First-principles data

Calculations on Cr2TiO5 (Cmcm) with r2SCAN+U yield an energy above hull (E_hull) of 43 meV per atom and a density ρ of 4.35 g/cc.

Calculations on CaPtRhO6 (P-31c) with r2SCAN meta-GGA yield an average Ca Bader charge of 1.67 e, an average Pt Bader charge of 1.82 e, an average Rh Bader charge of 1.85 e and an average O Bader charge of -0.89 e.

With DFT (PBEsol), we obtain for Ta5Nb4 (Fmmm) ([010] axis strained uniaxially by -1.5%) a volume of 18 Å³/atom.

With SCAN+rVV10, we obtain for Sc2Al3BN6 (R3) (remark: doubtful) a me* of 2.69 m_e.

Calculations on I4/mcm Ta2B(001) on Fd-3m C(100) with r2SCAN+rVV10 yield a shortest film–substrate distance of 1.66 Å.

Calculations on Na3SbTe3 (P213) with the study of doping limits (r2SCAN+rVV10, against HSE06's band edges) yield an upper limit of the Fermi level under n-type doping, measured down from the CBM of 0.56 eV, a p-type pinning level E_pin − E_VBM of 0.43 eV and a doping limit (lesser of n-type and p-type) of 0.43 eV.

With r2SCAN meta-GGA, we obtain for Hf5Ge3 (P63/mcm) a mean Bader atomic volume of hafnium of 16.4 Å^3 and a mean Bader atomic volume of germanium of 23.2 Å^3.

Calculations on silicon dissolved at low concentration in NbNiP (Pnma) with r2SCAN meta-GGA (remark: it replaces P) yield a solution energy at the solubility limit of -0.15 eV and a volume difference relative to the pure host of 1.5 Å³ per solute atom.

Calculations on Pnma SrSnO3(010) on C2/m Al2O3(100) with r2SCAN+rVV10 with HSE06 band edges yield a VBO (film relative to the substrate) of 0.128 eV and a CBO (film relative to the substrate) of -2.94 eV.

With r2SCAN meta-GGA, we obtain for Cr3S4-type FeTi2S4 (C2/m) a logarithmic volume derivative of the magnetic moment of 1.85 and an inverse volume compressibility of 71.4 GPa.

Calculations on SrCaAs2O7 (P-1) with HSE06 hybrid DFT yield an ε∞ of 2.89, a real part of the refractive index of 1.70, a Δn of 0.034, a reflectance in the transparent region below the gap of 0.067 and an electronic part of the polarisability (αel) of 14.2 Å³ per formula unit.

With r2SCAN meta-GGA, we obtain for InGaSe5 (Cc) a volume of 28 Å³/atom.

Calculations on Cu2HgPbSSe3 (Cm) with r2SCAN meta-GGA yield an electronic density of states near the Fermi level (within about 0.2 eV) of 0.254 states/eV per atom.

Calculations on amorphous Sn71Ga16Mg13 oxide with r2SCAN+rVV10 (remark: a learned potential made the glass) yield a mean Born effective charge of gallium of 3.03 e, a mean Born effective charge of magnesium of 2.16 e, a mean Born effective charge of oxygen of -2.05 e and a mean Born effective charge of tin of 4.07 e.

Calculations on Ba6ThO8 (Fm-3m) with HSE06 hybrid DFT yield a calculated energy band gap of 4.1 eV.

Calculations on SrCuMnGe2 (C2) with vdW-DF2 (remark: not the ground state; doubtful: it includes the strain energy of another functional's geometry) yield an energy relative to the I-4m2 ordering of 16.86 meV per atom.

With r2SCAN meta-GGA, we obtain for zircon-type GdVO4 (300 K) a force from third-order IFCs as % of that from second-order IFCs at classical thermal displacements of 13, a percentage of the inverse lifetime of heat-carrying phonons due to four-phonon collisions of 7 and a percentage contribution of tunneling to thermal conductivity of 4.

With r2SCAN meta-GGA, we obtain for BiSc2WO8 (Cmmm) (remark: has imaginary modes) a most negative phonon frequency of -495 cm^-1.

Calculations on cristobalite-type BPO4 (I-4) with r2SCAN meta-GGA yield a F_vib(50 K) of 121 meV per atom, a F_vib(100 K) of 120 meV per atom, a F_vib(200 K) of 116 meV per atom, a F_vib(298 K) of 108 meV per atom, a F_vib(600 K) of 58 meV per atom and a F_vib(1000 K) of -56 meV per atom.

Calculations on NaVCl3 (C2/c) with r2SCAN+U yield a volume of 23 Å³/atom.

With r2SCAN meta-GGA, we obtain for ZnTeO3 (Pbca) (300 K) a median phonon mean free path for heat conduction of 18 nm, a κ-weighted median phonon speed of 1.9 km s⁻¹ and a median τ of heat-carrying phonons of 7.8 ps.

Calculations on the tin vacancy next to tantalum replacing tin in rutile SnO2 (P42/mnm) with HSE06 hybrid DFT (remark: the host may rearrange around Ta_Sn–v_Sn(0); Ta_Sn–v_Sn can rearrange into a lower defect) yield a metastable acceptor ionization energy (0/−) of 2.16 eV and a metastable (0/−) acceptor level below the conduction band of 0.68 eV.

With r2SCAN meta-GGA, we obtain for ZrPdIn2 (P4/mmm) a volume of 20 Å³/atom.

Calculations on Mg3Hg2ZnS6 (P3m1) (same cell size and shape as Cd3Hg2ZnS6) with r2SCAN meta-GGA yield a softest optical mode frequency at q = 0 (negative if unstable) of 23.40 cm^-1.

Calculations on CsCuGeTe3 (C2221) with r2SCAN+rVV10 yield a formation energy per atom of -0.4 eV per atom.

Calculations on trirutile ZnTa2O6 with DFT (PBEsol) (remark: without LO-TO splitting) yield a highest Γ-point phonon frequency of 878 cm^-1.

With r2SCAN + SOC, we obtain for electrons in RbSb2 (C2/m) (remark: The undoped crystal's own electrons and holes change the coefficient by 10 μV/K or more up to 10¹⁸ per cm³ at 600 K and up to 10¹⁹ at 900 K, and the second set's often at heavier doping and lower temperature too. Those values hang on the gap, and on giving electrons and holes the same relaxation time. r2SCAN usually makes a gap too narrow. HSE06 gives these bands a gap of 0.83 eV) a peak relaxation-time-normalized power factor at room temperature with S at least 100 μV K⁻¹ in absolute value of 13 ×10¹⁰ W/(m K² s).

As measured, WTe2 (1T' monolayer, Pmn21) has a band gap of 0.06 eV (monolayer, film, doped, ARPES). With HSE06 hybrid DFT, we obtain for WTe2 (P-6m2) a calculated min. direct gap of 1.39 eV, a calculated fundamental gap including spin–orbit effects of 0.97 eV and a calculated SOC-corrected minimum direct gap of 0.97 eV.

With AM05, we obtain for a FePt2Ni(100) slab (I-4m2) (5.6 Å thick) an electronic density of states near the Fermi level (within about 0.2 eV) of 1.254 states/eV per atom and a maximum local spin moment of 3.216 μ_B.

Calculations on LuNi4B (P6/mmm) with r2SCAN meta-GGA yield an average Lu Bader charge of 1.67 e, an average Ni Bader charge of -0.34 e and an average B Bader charge of -0.32 e.

With r2SCAN meta-GGA, we obtain for a neutral Ga vacancy (4-fold site) in ZnGa5O8 (I-4m2) (28-atom cell) an average nearest-neighbor outward relaxation at the defect site of 0.167 Å and a largest displacement of a host atom of 0.171 Å.

With HSE06 hybrid DFT, we obtain for MnFe6Ge (P-6m2) (remark: doubtful: the cells may differ in a second way, such as a distortion that only some of them made, so their differences needn't come from the stated change) an electronic density of states near the Fermi level (within about 0.2 eV) of 0.333 states/eV per atom.